{"compound": "As2O3", "space_group": "P2_1/c, no. 14", "lab value": "volume = 16.25 Å³/atom (100 K, diffraction)", "method": "DFT-PBE", "mean atomic volume [Å^3/atom]": 19.0}
{"compound": "zinc-blende ZnS", "space_group": "F-43m", "system": "+0.5% uniaxial strain along [111]", "lab value": "unstrained ZnS (F-43m): volume = 19.84 Å³/atom (diffraction)", "method": "PET-MAD-S 1.6 (machine-learned potential)", "mean atomic volume [Å^3/atom]": 19.6}
{"compound": "galena (PbS)", "space_group": "Fm-3m, no. 225", "lab value": "volume = 25.91 Å³/atom (150 K, diffraction)", "method": "DFT-PBE", "mean atomic volume [Å^3/atom]": 27.2}
{"compound": "Ni3SnP6", "space_group": "P2/m, no. 10", "method": "DFT (r2SCAN)", "mean atomic volume [Å^3/atom]": 15.0}
{"compound": "SrSnGeSe3S", "space_group": "P2_1/m, no. 11", "method": "r²SCAN+rVV10", "mean atomic volume [Å^3/atom]": 26.8}
{"compound": "Al3NAs2", "space_group": "I-4m2, no. 119", "method": "PET-OMAD-S (machine-learned potential)", "mean atomic volume [Å^3/atom]": 17.7}
{"compound": "Na3GdCl6", "space_group": "R-3, no. 148", "method": "r²SCAN+rVV10", "mean atomic volume [Å^3/atom]": 26.2}
{"compound": "CsHf3Pd5", "space_group": "Amm2", "method": "r²SCAN+rVV10", "mean atomic volume [Å^3/atom]": 24.8}
{"compound": "LiAcHfO4", "space_group": "P4/nmm, no. 129", "method": "DFT (r2SCAN)", "mean atomic volume [Å^3/atom]": 14.2}
{"compound": "rhombohedral GeTe", "lab value": "GeTe (Fm-3m): volume = 26.81 Å³/atom (diffraction)", "method": "DFT-PBE", "mean atomic volume [Å^3/atom]": 28.1}
{"compound": "FeSb2", "space_group": "Pnnm, no. 58", "lab value": "volume = 20.32 Å³/atom (diffraction)", "method": "CHGNet 0.3.0 (machine-learned potential)", "mean atomic volume [Å^3/atom]": 20.3}
{"compound": "Fe4(OH)3Br5", "space_group": "P1, no. 1", "method": "DFT (r2SCAN)", "mean atomic volume [Å^3/atom]": 17.6}
{"compound": "T2-MgAl2C2", "system": "pressure: 2 GPa", "lab value": "MgAl2C2 (P-3m1) at ambient pressure: volume = 11.49 Å³/atom (298 K, diffraction)", "method": "PET-OMat-S (machine-learned potential)", "mean atomic volume [Å^3/atom]": 11.4}
{"compound": "K2CeF6", "space_group": "P-3m1, no. 164", "method": "DFT (r2SCAN)", "mean atomic volume [Å^3/atom]": 16.8}
{"compound": "MgGa2As2S4", "space_group": "P-3m1", "method": "optB86b-vdW", "mean atomic volume [Å^3/atom]": 22.1}
{"compound": "Li3As", "space_group": "Fm-3m, no. 225", "lab value": "Li3As (P63/mmc): volume = 16.27 Å³/atom (diffraction)", "method": "DFT (LDA)", "mean atomic volume [Å^3/atom]": 13.3}
{"compound": "dawsonite-type NaGa(CO3)(OH)2", "method": "r²SCAN+rVV10", "mean atomic volume [Å^3/atom]": 10.0}
{"compound": "TaS2", "space_group": "C2/m", "lab value": "TaS2 (Fmm2): volume = 35.06 Å³/atom (diffraction)", "method": "r²SCAN+rVV10", "mean atomic volume [Å^3/atom]": 20.0}
{"compound": "K2CuAuBr6", "space_group": "P2_1, no. 4", "method": "r²SCAN+rVV10", "mean atomic volume [Å^3/atom]": 28.7}
{"compound": "Ac2CuTl", "space_group": "P4/mmm, no. 123", "method": "DFT-PBEsol", "mean atomic volume [Å^3/atom]": 29.4}
{"compound": "ZrGa3", "space_group": "I4/mmm, no. 139", "lab value": "volume = 17.21 Å³/atom (diffraction)", "method": "SevenNet-l3i5 (machine-learned potential)", "mean atomic volume [Å^3/atom]": 17.7}
{"compound": "K2TeS2", "space_group": "Cmc2_1, no. 36", "method": "DFT (r2SCAN)", "mean atomic volume [Å^3/atom]": 29.6}
{"compound": "BaSe2", "space_group": "C2/c, no. 15", "lab value": "volume = 33.10 Å³/atom (diffraction)", "method": "r²SCAN+rVV10", "mean atomic volume [Å^3/atom]": 33.0}
{"compound": "Li2CoCrO4", "space_group": "R-3m, no. 166", "method": "r²SCAN+U", "mean atomic volume [Å^3/atom]": 8.4}